Computed values

DFT-r2SCAN gives GdYTi3N5 (R3m) a cell volume per atom of 11.3 Å³ per atom.
DFT-r2SCAN gives KMgScTe3 (Cmcm) a cell volume per atom of 32.9 Å³ per atom.
DFT-r2SCAN gives ZrNb6Zn (Pmmm) a cell volume per atom of 18.1 Å³ per atom.
PET-MAD-S 1.6 (machine-learned potential) gives NaTlO2 (R-3m) a cell volume per atom of 13.4 Å³ per atom.
DFT-PBE gives HfNb3O6 (R-3) (no spin) a cell volume per atom of 14.2 Å³ per atom.
SevenNet-0 (machine-learned potential) predicts that A15 V3Sb (Pm-3n) has a cell volume per atom of 15.0 Å³ per atom. In experiments on it, the volume is 14.71 Å³/atom (diffraction).
vdW-DF predicts that ZrScCo4Si4 (Cmmm) has a cell volume per atom of 14.2 Å³ per atom.
DFT-PBEsol predicts that GeSi3 (P3m1) has a cell volume per atom of 20.6 Å³ per atom.
DFT-PBE predicts that Mg2Cd3S4Se (R3m) has a cell volume per atom of 25.6 Å³ per atom.
LAK predicts that BaMg2Sb2 (P-3m1) (at 3 GPa) has a cell volume per atom of 31.4 Å³ per atom. As measured, BaMg2Sb2 (P-3m1) at ambient pressure has a volume of 31.92 Å³/atom (diffraction).
r²SCAN+rVV10 gives NaLiPo (P4/nmm) a cell volume per atom of 26.4 Å³ per atom.
DFT-PBEsol gives AgPb (P4/mmm) a cell volume per atom of 22.9 Å³ per atom.